Calculated properties

Within r2SCAN, PdZn2In (space group P63/mmc) is found to have a plasma frequency ω_p of 6.69 eV, a v_F,rms of 11.1 ×10⁵ m/s, a product of resistivity and mean free path of 12.7 ×10⁻¹⁶ Ω m², a smallest intraband plasma frequency of 5.30 eV, a maximum plasma energy ħω_p of 7.29 eV and a resistivity–mean free path product along the best axis of 11.1 ×10⁻¹⁶ Ω m².
Zr2PtSi2 (121) (space group Immm, No. 71) was studied in r2SCAN, where its γ_surf equals 1.8 J/m2.
Within r2SCAN, KTP-type RTA is found to have a c-axis electron effective mass of 3.5 m_0, an effective electron mass in the b direction of 12 m_0 and an electron effective mass m_e* along the a direction of 14 m_0.
CuRuSe4 (space group P21/c, No. 14) (spin-orbit: if heavy) was studied in r²SCAN with the coupling to phonons, where its electronic heat capacity coefficient calculated with r2SCAN, after any correction for spin-orbit interaction equals 9.23 mJ/(mol K²).
P4/nmm BiOI(001) on I41/a BaWO4(001) was studied in r²SCAN+rVV10, where its work of separation per unit area equals 0.320 J/m2, its d_min (film–substrate) equals 3.35 angstrom and its interface dipole potential equals -0.234 eV.
Within r2SCAN, Y2Mg3 (space group P4/mmm, No. 123) is found to have a formation energy from the elements of -0.1 eV atom⁻¹.
Rh6PdPt2 (space group P42/mnm, No. 136) was studied in r2SCAN, where its product of resistivity and electron mean free path along the least favourable axis equals 5.39 ×10⁻¹⁶ Ω m² and its charge-current spin polarization P_j equals -1 %.
Within PBEsol, trirutile magnesium ditantalate (+3% biaxial strain in the (001) plane, other dimensions held) is found to have a min. optical phonon freq. at Γ (imag. as negative) of -27.50 1/cm, an orientationally averaged electronic relative permittivity ε_r,∞ of 5.111, a direction-averaged n(0) of 2.261 and an extraordinary minus ordinary refractive index of 0.085. As measured, unstrained MgTa2O6 (P42/mnm) has a refractive index of 2.07 (in the basal plane, direct focusing in a polarizing microscope).
Within HSE06+BSE, YLu3O8 (space group Cm, No. 8) (remark: doubtful) is found to have an exciton binding energy (lowest direct state) of 1.556 eV, a lowest dipole-allowed exciton energy of 4.276 eV and a 589 nm refractive index with excitonic contributions included of 2.028.
Within r2SCAN, Sr2RhPdGa4 (space group Amm2, No. 38) is found to have a mean atomic volume of 22 A^3/atom.
Within HSE06, HgInAsSe (space group R3m) is found to have a theoretical direct gap E_g,dir of 0.225 eV.
BaAu2Zn2 (space group I4/mmm, No. 139) was studied in r²SCAN+SOC, where its theoretical band gap E_g equals 0.0 eV.